Simulation summary

crystal	space group	case	theory	remark	formation energy from the elements [eV per atom]	experiment
infinite-layer SrCuO2	P4/mmm, #123	-	DFT-r2SCAN	-	-1.93	-
TiNb2MoS8	Imm2	-	rev-vdW-DF2	-	-1.16	-
Bi2Se2ICl	P3m1	1 + 1 superlattice	rev-vdW-DF2	-	-0.65	-
Hf2Pd2GaBi	P-4m2	-	PET-OMat-S+D3(BJ) (machine-learned potential)	-	-0.52	-
monoclinic Pb4O2SBr2	C2/m, #12	-	DFT-PBEsol	-	-1.02	-
hexagonal MoNb5N6	P-62m, #189	-	DFT (LDA)	-	-1.42	-
YBr3	C2/m	-	MACE-MPA-0+D3(BJ) (machine-learned potential)	-	-2.20	YBr3 (R-3): formation enthalpy = -845.6 kJ/mol (298 K, solution calorimetry in 4 N HX)
orthorhombic Ta2NiS5	Cmcm, #63	-	rev-vdW-DF2	-	-0.99	-
monoclinic Co2Pd5Ni5	C2/m, #12	-	DFT-HSE06	doubtful: it includes the strain energy of another functional's geometry	-0.22	-
rhombohedral SrAl2O(BO3)2	R-3c, #167	-	DFT-r2SCAN	-	-3.06	-
Mg5ZnS2Se2Te2	P1	-	DFT-PBEsol	-	-1.03	-
rhombohedral Ti2GaC	R-3m, #166	-	DFT-r2SCAN	-	-0.82	-